Simulation summary

orthorhombic Sr$_{3}$(BO$_{3}$)$_{2}$ (#58) / hybrid DFT (HSE06) / theoretical direct band gap: 5.30 eV
NaCo2Mo2O10H3 (C2/m) / hybrid DFT (HSE06) / theoretical direct band gap: 4.02 eV
orthorhombic LiH$_{2}$AsO$_{4}$ (#33) / GW (G0W0 from r2SCAN) / theoretical direct band gap: 8.07 eV / spectral weight of the quasiparticle peak at the VBM: 0.80 / quasiparticle weight at the conduction band minimum: 0.86 / theoretical E$_{g}$ (with SOC): 8.07 eV / theoretical minimum direct band gap with spin-orbit coupling: 8.07 eV
monoclinic YNb$_{3}$O$_{6}$ (#8) / hybrid DFT (HSE06) / theoretical direct band gap: 1.53 eV
trigonal BaCu$_{2}$Se$_{2}$ (#164) / DFT (r2SCAN) / theoretical direct band gap: 0.93 eV [observed: BaCu2Se2 (Pnma): band gap = 1.63 eV (diffuse reflectance)]
Cs2Tl8Al10HfGe9O40 (P-4) / hybrid DFT (HSE06) / theoretical direct band gap: 4.78 eV / density ρ: 4.50 g/cc / E$_{compound}$ − E$_{competing}$ phases: 21 meV per atom
Li3AgCl4 (Pmn21) / DFT (r2SCAN) / theoretical direct band gap: 4.16 eV
orthorhombic CuZnRuO$_{4}$ (#74) / r2SCAN+U / theoretical direct band gap: 0.33 eV
orthorhombic Rb$_{2}$Ga$_{2}$O(OH)$_{6}$ (#41) / hybrid DFT (HSE06) / theoretical direct band gap: 5.72 eV / theoretical E$_{g}$ (with SOC): 5.68 eV
KVS2 (C2/c) / hybrid DFT (HSE06) / theoretical direct band gap: 1.96 eV
La4N2Se2S (C2/m) / hybrid DFT (HSE06) / theoretical direct band gap: 1.64 eV / theoretical E$_{g}$ (with SOC): 1.62 eV
tetragonal ordered MgTe$_{0.75}$Se$_{0.25}$ (#115) / hybrid DFT (HSE06) / theoretical direct band gap: 3.06 eV / theoretical E$_{g}$ (with SOC): 2.78 eV / theoretical minimum direct band gap with spin-orbit coupling: 2.78 eV
orthorhombic C$_{4}$H$_{2}$O$_{3}$ (#19) / hybrid DFT (HSE06) / theoretical direct band gap: 4.40 eV / theoretical E$_{g}$ (with SOC): 4.33 eV
LiTaO3 (R-3c) / hybrid DFT (HSE06) / theoretical direct band gap: 4.87 eV / theoretical E$_{g}$ (with SOC): 4.73 eV / theoretical minimum direct band gap with spin-orbit coupling: 4.73 eV [observed: LiTaO3 (R3c): smallest direct gap = 4.9 eV (298 K), band gap = 4.53 eV (powder, diffuse reflectance)]
monoclinic TlMnInCl$_{4}$ (#11) / hybrid DFT (HSE06) / theoretical direct band gap: 3.91 eV / theoretical E$_{g}$ (with SOC): 3.50 eV
tetragonal Na$_{5}$V$_{3}$F$_{14}$ (#128) / r2SCAN+U / theoretical direct band gap: 1.80 eV
monoclinic Sb$_{2}$OTe$_{2}$ (#12) / hybrid DFT (HSE06) / theoretical direct band gap: 0.50 eV / theoretical E$_{g}$ (with SOC): 0.35 eV / theoretical minimum direct band gap with spin-orbit coupling: 0.44 eV
Sr2Al2O5 (Ima2) / DFT (r2SCAN) / theoretical direct band gap: 3.57 eV
chalcopyrite AgGaS$_{2}$ (#122) / r2SCAN+D3 / theoretical direct band gap: 1.62 eV [observed: band gap = 2.7 eV (77 K, photoluminescence excitation)]
monoclinic SrLaTiN$_{3}$ (#15) / hybrid DFT (HSE06) / theoretical direct band gap: 2.93 eV
monoclinic Li$_{3}$ScRh$_{2}$O$_{6}$ (#12) / hybrid DFT (HSE06) / theoretical direct band gap: 3.66 eV / theoretical E$_{g}$ (with SOC): 3.43 eV
trigonal LiNpBe$_{2}$H$_{8}$ (#164) / hybrid DFT (HSE06) / theoretical direct band gap: 2.53 eV
Eu2AsI (R-3m) / hybrid DFT (HSE06) / theoretical direct band gap: 0.98 eV
monoclinic Na$_{3}$NdTb$_{2}$Se$_{6}$ (#12) / hybrid DFT (HSE06) (remark: 4f levels left out) / theoretical direct band gap: 3.02 eV
RbSbSiS4 (P21/m) / hybrid DFT (HSE06) / theoretical direct band gap: 2.69 eV / theoretical E$_{g}$ (with SOC): 2.51 eV / theoretical minimum direct band gap with spin-orbit coupling: 2.66 eV
RbC4O2N2H3S (C2/m) / hybrid DFT (HSE06) / theoretical direct band gap: 3.99 eV / theoretical E$_{g}$ (with SOC): 3.97 eV
alpha-SnO / hybrid DFT (HSE06) / theoretical direct band gap: 2.58 eV / theoretical E$_{g}$ (with SOC): 0.27 eV [observed: smallest direct gap = 2.27 eV, band gap = 0.7 eV (indirect, approximate)]
Ba2YVO6 (Fm-3m) / hybrid DFT (HSE06) / theoretical direct band gap: 2.89 eV / theoretical E$_{g}$ (with SOC): 2.83 eV
triclinic Zn$_{2}$Cr$_{5}$(PO$_{4}$)$_{6}$ (#2) / hybrid DFT (HSE06) / theoretical direct band gap: 2.26 eV
tetragonal Ba$_{5}$Bi$_{2}$OS (#123) / hybrid DFT (HSE06) / theoretical direct band gap: 1.02 eV / theoretical E$_{g}$ (with SOC): 0.45 eV / theoretical minimum direct band gap with spin-orbit coupling: 0.45 eV
C5H7I3N2 (P-1) / hybrid DFT (HSE06) / theoretical direct band gap: 2.50 eV / theoretical E$_{g}$ (with SOC): 2.22 eV / theoretical minimum direct band gap with spin-orbit coupling: 2.32 eV
Dy6ReO12 (P21/c) / hybrid DFT (HSE06) (remark: 4f levels left out) / theoretical direct band gap: 1.87 eV